formula & symmetry & system & functional & result & observed \\
\hline
monoclinic C$_{7}$H$_{5}$N$_{3}$OS & P2$_{1}$/c, monoclinic & - & hybrid DFT (HSE06) & calculated lowest direct bandgap 3.38 eV; calculated band-gap energy (incl. SOC) 3.36 eV & - \\
trigonal EuSiTeO$_{6}$ & P312, trigonal & - & hybrid DFT (HSE06) & calculated lowest direct bandgap 0.63 eV & - \\
cubic ZnPt(CN)$_{6}$ & Fm$\bar{3}$m, cubic & - & hybrid DFT (HSE06) & calculated lowest direct bandgap 7.14 eV; calculated band-gap energy (incl. SOC) 7.02 eV; calculated E$_{g}$^dir (with SOC) 7.02 eV & - \\
monoclinic SnSbSeSF & C2/m, monoclinic & - & HSE06+D3 & calculated lowest direct bandgap 1.50 eV; density 5.51 g/cm³ & - \\
monoclinic Pb$_{2}$As$_{3}$O$_{6}$Br & P2$_{1}$/m, monoclinic & - & hybrid DFT (HSE06) & calculated lowest direct bandgap 4.41 eV; calculated band-gap energy (incl. SOC) 4.07 eV; calculated E$_{g}$^dir (with SOC) 4.12 eV & - \\
UY2K3S6 & C2/m, no. 12 & - & hybrid DFT (HSE06) & calculated lowest direct bandgap 1.04 eV & - \\
orthorhombic Li$_{2}$Tl$_{3}$Br$_{5}$ & Immm, orthorhombic & - & hybrid DFT (HSE06) & calculated lowest direct bandgap 3.33 eV; calculated band-gap energy (incl. SOC) 2.66 eV; calculated E$_{g}$^dir (with SOC) 2.79 eV & - \\
KBaBP2O8 & Cc & - & hybrid DFT (HSE06) & calculated lowest direct bandgap 7.24 eV; calculated band-gap energy (incl. SOC) 7.19 eV & - \\
δ-bismuth triborate & - & - & GW (G₀W₀@r²SCAN) & calculated lowest direct bandgap 6.17 eV; Z$_{VBM}$ 0.79; spectral weight of the quasiparticle peak at the CBM 0.84; calculated band-gap energy (incl. SOC) 5.02 eV; calculated E$_{g}$^dir (with SOC) 5.10 eV & BiB3O6 (C2): band gap 4.55 eV (single crystal) \\
triclinic CuMoF$_{6}$ & P$\bar{1}$, triclinic & - & hybrid DFT (HSE06) & calculated lowest direct bandgap 2.25 eV & - \\
rhombohedral CdIn$_{4}$P$_{4}$Se & R3m, rhombohedral & - & hybrid DFT (HSE06) & calculated lowest direct bandgap 1.20 eV; density 4.89 g/cm³; energy relative to the most stable decomposition products 15 meV/atom & - \\
monoclinic La$_{12}$Cu$_{6}$O$_{25}$ & C2, monoclinic & - & r²SCAN+U & calculated lowest direct bandgap 0.64 eV & - \\
Tl3RuBr7 & P1 & - & r²SCAN+rVV10 & calculated lowest direct bandgap 0.43 eV; calculated band-gap energy (incl. SOC) 0.16 eV & - \\
trigonal NaGd(SO$_{4}$)$_{2}$·H$_{2}$O & P3$_{2}$21, trigonal & - & DFT (r2SCAN) & calculated lowest direct bandgap 4.73 eV & - \\
rhombohedral GaAl$_{2}$VO$_{6}$ & R3, rhombohedral & - & hybrid DFT (HSE06) & calculated lowest direct bandgap 3.38 eV & - \\
hexagonal LaSbSiO$_{6}$ & P$\bar{6}$c2, hexagonal & - & hybrid DFT (HSE06) & calculated lowest direct bandgap 5.98 eV & - \\
tetragonal ordered Mg$_{0.5}$Hg$_{0.5}$Te & I$\bar{4}$2d, tetragonal & - & hybrid DFT (HSE06) & calculated lowest direct bandgap 1.61 eV; calculated band-gap energy (incl. SOC) 1.33 eV & - \\
tetragonal magnesium indium selenide & P$\bar{4}$2m, tetragonal & - & hybrid DFT (HSE06) & calculated lowest direct bandgap 2.06 eV; calculated band-gap energy (incl. SOC) 1.93 eV; calculated E$_{g}$^dir (with SOC) 1.93 eV & - \\
triclinic Ba$_{2}$Cu$_{2}$GaF$_{12}$ & P$\bar{1}$, triclinic & - & hybrid DFT (HSE06) & calculated lowest direct bandgap 0.88 eV & - \\
rhombohedral Y$_{3}$In$_{3}$TiS$_{8}$ & R$\bar{3}$m, rhombohedral & - & hybrid DFT (HSE06) & calculated lowest direct bandgap 0.30 eV; calculated band-gap energy (incl. SOC) 0.30 eV; calculated E$_{g}$^dir (with SOC) 0.30 eV & - \\
alpha-Cs3Sb2Cl9 & P321 & on the r2SCAN+rVV10 structure & r²SCANh & calculated lowest direct bandgap 3.05 eV & Cs3Sb2Cl9 (orthorhombic beta phase, Pnma): optical gap 2.86 eV (UV-vis absorption) \\
johannsenite (CaMnSi$_{2}$O$_{6}$) & - & - & GW (G₀W₀@r²SCAN) & calculated lowest direct bandgap 5.59 eV; calculated band-gap energy (incl. SOC) 5.39 eV; Z$_{VBM}$ 0.77; spectral weight of the quasiparticle peak at the CBM 0.85 & - \\
monoclinic Rb$_{2}$MoI$_{2}$Br$_{4}$ & C2/m, monoclinic & - & hybrid DFT (HSE06) & calculated lowest direct bandgap 1.16 eV & - \\
triclinic PtRhF$_{6}$ & P$\bar{1}$, triclinic & - & hybrid DFT (HSE06) & calculated lowest direct bandgap 2.25 eV & - \\
rhombohedral NaAg$_{2}$CrBr$_{6}$ & R3, rhombohedral & - & r²SCAN+U+rVV10 & calculated lowest direct bandgap 1.32 eV & - \\
orthorhombic RbInBr$_{2}$ & Pnma, orthorhombic & - & HSE06+D3 & calculated lowest direct bandgap 1.50 eV; calculated band-gap energy (incl. SOC) 1.48 eV; density 4.17 g/cm³; energy relative to the most stable decomposition products 40 meV/atom & - \\
orthorhombic LaFeHf$_{2}$N$_{4}$ & Cmcm, orthorhombic & - & hybrid DFT (HSE06) & calculated lowest direct bandgap 0.44 eV & - \\
monoclinic ZnPtF$_{5}$ & C2/c, monoclinic & - & DFT (r2SCAN) & calculated lowest direct bandgap 1.38 eV; calculated band-gap energy (incl. SOC) 1.20 eV & - \\
monoclinic Ca$_{2}$HgO$_{2}$Br$_{2}$ & C2/m, monoclinic & - & hybrid DFT (HSE06) & calculated lowest direct bandgap 4.69 eV; calculated band-gap energy (incl. SOC) 4.17 eV; calculated E$_{g}$^dir (with SOC) 4.59 eV & - \\
monoclinic LiFeAs$_{2}$O$_{7}$ & C2, monoclinic & - & hybrid DFT (HSE06) & calculated lowest direct bandgap 4.32 eV & - \\
Li4P2O7 & P-1 & - & hybrid DFT (HSE06) & calculated lowest direct bandgap 7.72 eV; calculated band-gap energy (incl. SOC) 7.69 eV & - \\
monoclinic LaGaTe$_{2}$ & P2$_{1}$/m, monoclinic & - & hybrid DFT (HSE06) & calculated lowest direct bandgap 1.57 eV; calculated band-gap energy (incl. SOC) 1.44 eV; calculated E$_{g}$^dir (with SOC) 1.49 eV & - \\